Calculated properties

Q: What does r²SCAN+U shifted to the HSE06 gap give for Ca2TaWO6 [P21/c]?
A: The refractive index at long wavelengths is 2.33, the electronic permittivity is 5.41, the refractive index at 589 nm is 2.75, the birefringence at long wavelengths is 0.065, the birefringence at 589 nm is 0.176 and the onset of direct absorption at 1 per μm is 2.07 eV.

Q: What does r²SCAN+U give for Rb3LiPu2O6 [C2/m]?
A: The energy above hull is 40 meV/atom and the density is 6.73 g/cm³.

Experimentally, unstrained SiO2 (P42/mnm) has an optical gap of 8.75 eV (single crystal, 290 K, optical absorption threshold).
Task: estimate the PBEsol result for coesite (SiO2) (-0.5% biaxial strain in the (010) plane).
Answer: calculated smallest direct gap 5.821 eV

Task: estimate the r²SCAN result for Rh7Te [Fm-3m].
Answer: volume 14.4 Å³ per atom

Task: estimate the r²SCAN+rVV10 result for Sc2SnSe4 [R-3m].
Answer: exfoliation energy 17.2 meV/Å²

Task: estimate the PBEsol result for SnPb3Ge4Si4 [P1].
Answer: energy of formation 0.21 eV per atom

Task: estimate the r²SCAN result for SrInGaF6 [P312].
Answer: mean Bader charge (Sr) 1.73 e, mean Bader charge (In) 0.97 e, mean Bader charge (Ga) 2.18 e and mean Bader charge (F) -0.81 e

Task: estimate the r²SCAN+U result for Ba2CrO3Cl [P4/nmm].
Answer: energy of formation -2.77 eV per atom

Q: What does HSE06 give for Ga on Zr's site next to Y on Zr's site in monoclinic ZrO2 [P21/c] (remark: the host may rearrange around Ga_Zr–Y_Zr(0))?
A: The metastable transition level above valence band (0/-1) is 1.76 eV and the metastable transition level below conduction band (0/-1) is 3.45 eV.

In experiments on CaTiO3 (orthorhombic perovskite, Pnma), the formation enthalpy is -1660.6 kJ/mol (298 K).
Task: estimate the LDA result for cubic perovskite CaTiO3.
Answer: energy of formation -3.46 eV per atom

Q: What does r²SCAN+rVV10 give for SrLaAgSe3 [Pnma]?
A: The isochoric specific heat at 298 K is 0.254 J/(g K).

Task: estimate the r²SCAN result for a (031) slab of TlF3 [Pnma] (top layer Tl, then 2 F).
Answer: outer atoms move out from slab middle (Tl) -0.37 Å

Q: What does r²SCAN give for YCo3ZnB [P6/mmm]?
A: The absorption of a small sphere in water (400 to 700 nm) is 18 μm²/μm³ and the absorption of a small sphere in water (700 to 1350 nm) is 5.3 μm²/μm³.

Task: estimate the HSE06 result for In3AlAs3Sb [Pmm2] (at 1 GPa).
Answer: volume 27.9 Å³ per atom

Task: estimate the PBEsol+DMFT result for RuIr3 [Pm-3m] (on the lattice of ZrIr3).
Answer: calculated band gap 0.00 eV

Q: What does r²SCAN give for SrPt2CuSi2 [P-3m1]?
A: The field gradient Vzz (Sr) is -3.36 ×10²¹ V/m², the field gradient's asymmetry (Sr) is 0.00, the quadrupole coupling size (Sr) is 24.8 MHz, the highest NQR line (Sr) is 4.13 MHz, the field gradient Vzz (Cu) is 2.13 ×10²¹ V/m² and the field gradient's asymmetry (Cu) is 0.00.

Task: estimate the r²SCAN result for VPd4Pt4 [I4/mmm].
Answer: plasma frequency 4.72 eV, rms Fermi velocity 3.22 ×10⁵ m/s, resistivity times mean free path 8.28 ×10⁻¹⁶ Ω m², lowest plasma frequency 4.50 eV, highest plasma frequency 4.82 eV and resistivity times mean free path along best axis 8.05 ×10⁻¹⁶ Ω m²

Q: What does r²SCAN+rVV10 give for NaGdCl4 [P-1]?
A: The rms displacement at 298 K (Na, a) is 0.165 Å, the rms displacement at 298 K (Na, b) is 0.173 Å, the rms displacement at 298 K (Na, c) is 0.154 Å, the rms displacement at 298 K (Gd, a) is 0.113 Å, the rms displacement at 298 K (Gd, b) is 0.109 Å and the rms displacement at 298 K (Gd, c) is 0.113 Å.

Q: What does r²SCAN give for Y4NiRu3 [I4/mmm]?
A: The elastic constant (C11) is 174 GPa, the elastic constant (C12) is 88.3 GPa, the elastic constant (C13) is 66.0 GPa, the elastic constant (C33) is 193 GPa, the elastic constant (C44) is 40.7 GPa and the elastic constant (C66) is 62.1 GPa.

Task: estimate the r²SCAN result for CuAlSn2O6 [R3] (at 8 GPa).
Answer: lowest optical phonon at the zone centre (negative if imaginary) 103.7 cm⁻¹

Task: estimate the r²SCAN result for Mg2Pd4SnBi [R-3m].
Answer: unscreened plasma energy of free electrons 6.05 eV, lowest plasmon 13.84 eV, plasmonic quality −ε1/ε2 at 633 nm 0.06, sunlight absorbed by an opaque piece 39 %, daylight through a 10 nm film 36 % and width of hyperbolic range 0.00 eV

Q: What does r²SCAN+rVV10 give for amorphous Si71Al29 oxide (remark: a learned potential made the glass; this method failed its lab check; its conductivities tend to be low)?
A: The Allen-Feldman thermal conductivity at 300 K is 0.931 W/(m K) and the thermal diffusivity at 300 K is 0.523 mm²/s.

Q: What does r²SCAN give for V2Ru3Si [Cmmm]?
A: The plasma frequency is 2.86 eV, the rms Fermi velocity is 2.80 ×10⁵ m/s, the resistivity times mean free path is 18.1 ×10⁻¹⁶ Ω m², the lowest plasma frequency is 2.31 eV, the highest plasma frequency is 3.44 eV and the resistivity times mean free path along best axis is 12.6 ×10⁻¹⁶ Ω m².

Task: estimate the r²SCAN result for La6ReO12 [R-3].
Answer: sizes of spin moments (with spin-orbit coupling, Re) 0.40 μB and net spin moment (with spin-orbit coupling) 0.88 μB per formula unit